First-principles data

Calculations on RuNi (P-3m1) with DFT-HSE06 (remark: doubtful: it includes the strain energy of another functional's geometry) yield an enthalpy of formation of 0.2 eV/atom. In the lab, CuGaSe2 (I-42d) shows a volume of 21.76 Å³/atom (293 K, diffraction). With PET-OMat-S+D3(BJ) (machine-learned potential), we obtain for chalcopyrite CuGaSe2 (I-42d) a mean atomic volume of 22 Å^3/atom. With r²SCAN+rVV10 with HSE06 band edges, we obtain for Te vacancy in Ag2MgSiTe4 (I-42m) (remark: further charges may be stable) a (2+/+) charge transition level above the VBM of 0.18 eV, a (2+/+) charge transition level below the CBM of 1.25 eV, a (+/0) charge transition level above the VBM of 0.43 eV and a (+/0) charge transition level below the CBM of 1.00 eV. With PBEsol+DMFT, we obtain for monoclinic LiNiO2 (P21/c) a max. long-lived d moment (PM state) of 0.991 μ_B and a maximum equal-time d-shell moment of 1.348 μ_B. With r²SCAN shifted to the HSE06 gap, we obtain for monoclinic Na3TiF7 (Cm) a refractive index n at 26° from [100] (λ = 589 nm) of 1.47, a nb(589 nm) of 1.49 and a principal index of refraction at λ = 589 nm with vibration direction 59° from c of 1.49. Calculations on amorphous Y79Al16La5 oxide with r²SCAN+rVV10 (remark: a learned potential made the glass) yield a cv (harmonic, 100 K) of 0.194 J/(g K), a cv (harmonic, 150 K) of 0.297 J/(g K), a cv (harmonic, 200 K) of 0.373 J/(g K), a cv (harmonic, 250 K) of 0.426 J/(g K), a cv (harmonic, 300 K) of 0.464 J/(g K) and a cv (harmonic, 400 K) of 0.510 J/(g K). Calculations on Cs2TiF4Cl2 (C2/m) (at 3 GPa) with DFT-HSE06 yield a theoretical min. direct gap of 4.842 eV. Calculations on rhombohedral CaTlInPbI6 (R3) with DFT-r2SCAN yield an enthalpy of formation of -1.2 eV/atom. With DFT-r2SCAN, we obtain for triclinic Mg4TiN4 (P-1) an energy separation between the two highest valence bands of 0.09 eV. Calculations on Cs2VI2Cl4 (Immm) with r²SCAN+U+rVV10 yield an E above hull of 95 meV/atom, a mass per unit volume of 4.00 g/cc and a formation energy with SOC of -1.556 eV/atom. Calculations on hexagonal LiBaSb (P63/mmc) (at 300 K) with r²SCAN+rVV10 yield a phonon frequency below which 50% of the heat is carried for a grain size of 100 nm of 58 cm-1 and a phonon frequency below which 90% of the heat is carried for a grain size of 100 nm of 89 cm-1. With DFT-r2SCAN, we obtain for Sr2MgMoO6 (P21/c) a F_vib(50 K) of 62 meV/atom, a F_vib(100 K) of 60 meV/atom, a F_vib(200 K) of 49 meV/atom, a F_vib(298 K) of 31 meV/atom, a F_vib(600 K) of -62 meV/atom and a F_vib(1000 K) of -242 meV/atom. With DFT-r2SCAN, we obtain for monoclinic K3SbO4 (P2/c) a CBM effective mass of 0.43 m_e. Calculations on monoclinic InMoO4F (C2/m) (at 6 GPa) with DFT-r2SCAN yield a lowest optical-branch frequency at the BZ center (negative for an imaginary mode) of -45.42 cm-1, an ε∞ (isotropic average) of 3.372 and a long-wavelength index of refraction (isotropic average) of 1.836. Calculations on cubic Ga4GeS4 (Pa-3) with DFT-r2SCAN yield a shear modulus of 33 GPa and a tensile modulus of 80 GPa. With DFT-r2SCAN, we obtain for V2Pd3Au2 (P-1) a plasma frequency ωp of 2.85 eV, an rms electron group velocity at EF of 2.61 ×10⁵ m/s, a resistivity–mean free path product (ρλ) of 17.8 ×10⁻¹⁶ Ω m², a lowest plasma frequency ωp of 2.33 eV, a maximum plasma frequency of 3.37 eV and a ρλ along the most favorable axis of 14.0 ×10⁻¹⁶ Ω m².